Calculated properties

When GdRh (Pm-3m) is measured, the formation enthalpy is -140 kJ/mol (by direct synthesis calorimetry). We ran rev-vdW-DF2 on B2 GdRh and found that its formation energy per atom is -0.79 eV/atom. Experimentally, CdGeAs2 (I-42d) has a formation enthalpy of -0.168 eV/atom. When chalcopyrite CdGeAs₂ is calculated with HSE06+D3, the formation energy per atom is -0.09 eV/atom.